Calculated properties

Na5Hf2F13 (space group C2/m, no. 12) by DFT (r2SCAN) -> density 4.55 g/cm3, formation energy ΔE_cp relative to the most competing phases -20 meV/atom, cohesive energy of the solid 5.08 eV/atom
CsKAg (space group Cmcm, no. 63) by DFT (r2SCAN) -> magnetic moment 0.00 Bohr magnetons per atom
Sr2GaAsO6 (space group R-3, no. 148) by DFT (r2SCAN) -> density 6.19 g/cm3, formation energy ΔE_cp relative to the most competing phases 130 meV/atom, cohesive energy of the solid 5.00 eV/atom
ScPtP (space group Pnma) by DFT (r2SCAN) -> width of the hyperbolic energy window 0.00 eV, C* 2, L* value 76, a* (CIE 1976 L*a*b*) -2, CIE 1976 colour parameter b* 1, flat-surface solar absorptance 52 %
ZrFeCo (space group Imma, no. 74) by DFT (r2SCAN) -> RMS Fermi velocity v_F,rms 3.06 10⁵ m/s, majority-spin plasma frequency squared minus minority-spin plasma frequency squared 3.3 eV²
SrHgO2 (space group R-3m), temperature: 300, bands: hse06, carriers: holes, doping: 19 by r2SCAN's bands fitted to HSE06's (with spin-orbit coupling) -> bandgap of the input band structure (HSE06 with SOC) 3.98 eV
LiYRh4H (space group F-43m, no. 216) by DFT (PBEsol) -> volume per atom 14.9 A^3/atom
BaAgGe (space group R32, no. 155) by DFT (r2SCAN) -> K_0 44 GPa
AlAs (aluminum arsenide) by HSE06@PBE -> computed direct gap E_g,dir 2.806 eV [experiment: smallest direct gap 3.14 eV (zincblende, 300 K, transmission)]
V2CN (space group P3m1, no. 156), in the unit cell of Nb2CN by DFT (r2SCAN) (remark: doubtful) -> Drude ħω_p (rms average over x, y and z) 1.965 eV, basal-plane Drude plasma energy ħω_p 2.161 eV, unscreened plasma frequency along c 1.498 eV, ρ_0λ averaged over transport directions 26.44 10⁻¹⁶ Ω m², ρ_0λ within the basal plane 24.04 10⁻¹⁶ Ω m², ρλ along the c-axis 33.05 10⁻¹⁶ Ω m²
AlB2-type zirconium diboride by PET-OMAD-S (machine-learned potential) -> volume per atom 10.1 A^3/atom [experiment: volume 10.18 Å³/atom (diffraction)]
KBa (space group P-6m2, no. 187) by DFT (PBE) -> density 2.13 g/cm3, cohesive energy of the solid 1.28 eV/atom, N(E_F) 1.30 per eV per atom
Ga4AsN3 (space group P-43m, no. 215) by DFT (PBEsol) -> density 5.946 g/cm3, avg. NN distance r_NN 2.053 Å, unit cell dimension a 4.799 Å, As–neighbour distance averaged over the 4 closest atoms 2.272 Å, N–neighbour distance averaged over the 4 closest atoms 2.022 Å
Cs2RbCaCl5 (space group Pmc2_1, no. 26) by r2SCAN+rVV10 -> density 2.90 g/cm3, formation energy ΔE_cp relative to the most competing phases 34 meV/atom, cohesive energy of the solid 3.73 eV/atom
BeSnS2 (space group P-4m2, no. 115), in the unit cell of BeZnS2 by DFT (r2SCAN) -> computed bandgap energy 0.00 eV
Co8P (space group I4/mmm, no. 139) by DFT (r2SCAN) -> volume per atom 10.7 A^3/atom
SnSSe (space group P63mc), sheet, 2 layers by PET-MAD-S 1.6+D3(BJ) (machine-learned potential) -> cleaving energy 0.32 J m⁻²
BN (boron nitride) (space group F-43m, no. 216) by WC -> computed bandgap energy 4.35 eV [experiment: band gap 6.4 eV (zincblende, 300 K)]
SrIn (space group Pm-3m) by DFT (r2SCAN) -> flat-surface solar absorptance 34 %, −Re(ε)/Im(ε) at a wavelength of 555 nm 0.30, reflectance at 555 nm 51 %, light transmittance τ_v of a layer of thickness 10 nm under daylight illumination 38 %, variation of reflectance R with polarisation at 555 nm 0 points, ratio of the two largest principal plasma energies (smaller/larger) 1
KTlAl2O4 (space group R-3, no. 148) by DFT (r2SCAN) -> formation energy ΔE_cp relative to the most competing phases 2 meV/atom
Rb6(As2O7)(ClO4)2 (space group R-3m, no. 166) by r2SCAN+rVV10 -> volume per atom 19.1 A^3/atom
SrPd4B (space group Pnma) by DFT (r2SCAN) -> E_form -0.56 eV/atom
Li5Ta2S7 (space group Cm, no. 8), spin-restricted by DFT (r2SCAN) -> density 4.07 g/cm3, cohesive energy of the solid 4.47 eV/atom, N(E_F) 0.098 per eV per atom
YCu (space group Pm-3m) by DFT (PBEsol) -> unit cell dimension a 3.424 Å, density 6.309 g/cm3, avg. NN distance r_NN 2.965 Å [experiment: a = 3.476 Å (CsCl type, 298 K)]
InAl2N3 (space group P3m1, no. 156) by DFT (PBEsol) -> K_0 173 GPa
Ba2BeN2 (space group I4/mmm, no. 139) by DFT (r2SCAN) -> computed bandgap energy 1.12 eV
WS2 (tungsten disulfide) (space group P6_3/mmc, no. 194), isolated sheet, 4-layer by PBE+D3(BJ) -> cleaving energy 0.59 J m⁻²
HfSnTe4 (space group I-4, no. 82) by DFT (PBEsol) (remark: without LO-TO splitting) -> top zone-centre optical mode 191 cm^-1
KPbBi (space group P-6m2, no. 187) by DFT (r2SCAN) -> density 7.37 g/cm3, cohesive energy of the solid 2.28 eV/atom, N(E_F) 0.25 per eV per atom
wurtzite germanium carbide (space group P6_3mc, no. 186), (0001)-plane biaxial strain: -1% by PBEsol+D3(BJ) -> computed direct gap E_g,dir 3.489 eV
CsSn2IBr4 (space group I4/mcm, no. 140) by a fit to the RPA's screening (on r2SCAN's bands) -> screening parameter μ 1.13 Å⁻¹
ordered EuHf0.5Zr0.5O3 (space group I4/m, no. 87) by DFT (PBE) -> magnetic moment 1.40 Bohr magnetons per atom